Simulation summary

Crystal & Space group & System & Method & Remark & Result & experiment \\
\hline
Sr$_{2}$PdAu$_{3}$As$_{4}$ & P$\bar{4}$m2 & - & r²SCAN & - & ω$_{p}$ 3.85 eV; rms electron group velocity at E$_{F}$ 5.74 ×10⁵ m/s; ρλ 20.7 ×10⁻¹⁶ Ω m²; smallest intraband plasma frequency 2.58 eV; maximum plasma frequency 4.35 eV; ρ × λ (best axis) 16.9 ×10⁻¹⁶ Ω m² & - \\
YPaC2 & R-3m & - & HSE06 & - & net magnetic moment μ 0.00 Bohr magnetons per atom & - \\
La3CoIn & P63/mmc & - & r²SCAN & - & ρλ product along the least favorable axis 31.5 ×10⁻¹⁶ Ω m² & - \\
BeZnS$_{2}$(1 0 0) slab & Pna2$_{1}$ & 15.5 Å film & LDA & - & calculated smallest valence-to-conduction band gap at the same k-point 3.010 eV & - \\
Ti$_{3}$Ni$_{13}$ & P$\bar{6}$m2 & Fe at the Ni position (next to 8 Ni and 4 Ti), 1 in 39 & r²SCAN & doubtful & ΔE$_{sub}$ 0.73 eV & - \\
YbPb$_{3}$(1 1 1) slab & Pm$\bar{3}$m & 5.6 Å film & r2SCAN+SOC & doubtful & N(E) within ~0.2 eV of E$_{F}$ 2.808 states/eV per atom & - \\
Mg7Sn2Bi2 & Cmmm & - & r²SCAN & - & bulk modulus B 35 GPa & - \\
TaGeP & P4/nmm & - & HISS & - & lowest zone-center optical phonon frequency (negative if imaginary) 87.96 cm-1 & - \\
CoPt$_{5}$ & C2/m & - & r2SCAN + SOC & - & net spin magnetization 0.51 T & - \\
Cmcm CaAg(001) on Cmc21 Bi2SiO5(100) & - & - & r2SCAN+rVV10 & this method failed a lab check: work of separation & work of separation W$_{sep}$ 2.23 J/m2 & - \\
Ti$_{5}$AuSn$_{3}$ & Ima2 & - & r²SCAN & - & net magnetic moment μ 0.04 Bohr magnetons per atom & - \\
Sc$_{2}$InN$_{3}$ & I4/mmm & at 5 GPa & PET-OMat-S+D3(BJ) (machine-learned potential) & - & directionally averaged lattice thermal conductivity κ$_{L}$ at 300 K 19.98 W/m·K; κ$_{L}$ perpendicular to c at 300 K 23.18 W/m·K; orientation-averaged phonon thermal conductivity at 300 K for isotopically pure material 20.01 W/m·K & - \\
AlB2-type yttrium diboride & P6/mmm & - & SevenNet-0 (machine-learned potential) & - & average volume per atom 12.2 Å³/atom & volume = 11.98 Å³/atom (diffraction) \\
K$_{2}$Pu$_{3}$O$_{8}$(TeO$_{3}$)$_{2}$ & P$\bar{1}$ & - & r2SCAN+U & - & onset of opposite-spin states below the top of the valence band 0.31 eV; E$_{CBM}$(opposite spin) − E$_{CBM}$ 0.40 eV & - \\
arsenic triselenide & Pnma & Se vacancy, site 4c at 0.21 0.25 0.31, in the growth that favours it most & r2SCAN+rVV10 with HSE06 band edges & further charges may be stable; The perfect crystal gains by a distortion that a defect or a carrier set off in another calculation, so it is probably unstable at 0 K, and these numbers are for the undistorted form; From another starting structure this defect rearranged the whole cell, so a lower form exists, its energies are upper limits, and its levels may be wrong & formation energy with the Fermi level at midgap 0.70 eV & - \\
PbZr0.5Sn0.5O3/BaSnO3 on PbZr0.5Sn0.5O3(001) & - & - & a dielectric-dependent hybrid + SOC & this method failed a lab check: barrier for electrons & conduction band discontinuity ΔE$_{c}$ (positive if higher in BaSnO$_{3}$) -1.580 eV & - \\
magnesium oxide & - & Li at the Mg position & r2SCAN, against HSE06's band edges & - & acceptor ionization energy ΔE$_{A}$ from the valence band edge 1.26 eV; distance of the deepest charge transition level from the closer band edge 1.26 eV & - \\
LaNi2Ga3 & Cmcm & - & r²SCAN & metallic, and in good metals electrons carry most of the heat & ratio of bulk to shear moduli (K/G) 2.00; longitudinal wave velocity 4.86 km/s; shear-wave speed c$_{s}$ 2.66 km/s; average sound velocity 2.97 km/s; Debye temperature T$_{D}$ 346 K; minimum phonon thermal conductivity 0.87 W/m·K & - \\
Sc2HfS4 & Cmmm & - & AM05 & - & N(E) within ~0.2 eV of E$_{F}$ 0.424 states/eV per atom & - \\
silver orthoborate & R$\bar{3}$c & - & r²SCAN & - & formation energy from the elements -1.03 eV atom⁻¹ & - \\
Y3PdSi3 & C2/m & - & r²SCAN & - & electric field gradient (EFG) V$_{zz}$ at palladium nuclei 5.48 ×10²¹ V/m²; EFG asymmetry (Pd) 0.04; Pd quadrupolar coupling constant C$_{Q}$ (absolute value) 87.4 MHz; highest zero-field quadrupole resonance frequency of the Pd nuclei 26.2 MHz & - \\
Bi2Al4O9 & Pbam & interstitial Bi & r2SCAN with HSE06 band edges & further charges may be stable & ZPL (h⁺ capture at q = +2) 2.36 eV; E$_{rel}$ (h⁺ capture at q = +2) 0.70 eV; average phonon energy for hole capture in charge state +2 53 meV; lower-bound estimate of the Huang–Rhys parameter S for hole trapping in charge state +2 13.2; PL peak position for radiative hole capture by the +2 charge state 1.66 eV & - \\
film of Ga$_{2}$S$_{3}$ (010) on MgSiAs$_{2}$ (110) & - & - & r2SCAN+rVV10 & - & shortest interatomic distance across the interface 2.28 angstrom & - \\
Y$_{3}$Ni$_{4}$ & Immm & - & r²SCAN & - & optical dielectric constant (real part, 633 nm) -5.0; imaginary part of the dielectric function at 633 nm 25 & - \\
non-crystalline Ta$_{0.91}$Y$_{0.09}$O$_{2.41}$ & - & - & r2SCAN+rVV10 & a learned potential made the glass & density 7.241 g/cc; Young's modulus E 88.681 GPa; avg. CN of cations 5.744; mean bond distance 1.998 angstrom; formation energy per atom -3.092 eV atom⁻¹ & - \\
La$_{2}$Cr$_{2}$B$_{3}$ & C2/m & - & r²SCAN & - & net magnetic moment μ 0.00 Bohr magnetons per atom & - \\
Rb$_{2}$HgO$_{2}$ & I4/mmm & - & r2SCAN+rVV10 & doubtful: the k-points may have missed a band edge, or a crossing of bands & calculated widest DOS gap near the Fermi level E$_{F}$ 2.526 eV; calculated ε(lowest unoccupied) − ε(highest occupied) 2.526 eV & - \\
InTaO3 & C2/m & - & PBEsol & - & elastic-constant Debye temperature T$_{D}$ 185.7 K & - \\
K$_{2}$Ga$_{2}$Sn & I4/mmm & - & r²SCAN & - & CIELAB lightness 75; a* value 6; b* value -5; CIELAB chroma C* 7 & - \\
monoclinic barium bismuthate & C2/m & - & r2SCAN + SOC & The undoped crystal's own electrons and holes change the coefficient by 10 μV/K or more up to 10¹⁸ per cm³ at 300 K, up to 10²⁰ at 600 K and up to 10²⁰ at 900 K, and the second set's often at heavier doping and lower temperature too. Those values, of which some even have their sign reversed, hang on the gap, and on giving electrons and holes the same relaxation time. r2SCAN usually makes a gap too narrow. HSE06 gives these bands a gap of 0.59 eV & intrinsic S at T = 300 K along the principal axis with the smallest σ -312 μV K⁻¹; intrinsic S at T = 600 K along the principal axis with the smallest σ -154 μV K⁻¹; intrinsic S at T = 900 K along the principal axis with the smallest σ -106 μV K⁻¹ & - \\
Ta$_{8}$Al & I4/mmm & +0.5% biaxial strain in the (001) plane & r²SCAN & - & relative change in the (001) interplanar spacing -0.658 % & - \\
FeNi$_{15}$Sb$_{4}$ & P4/mmm & - & r2SCAN + SOC & - & net spin magnetization 0.31 T & - \\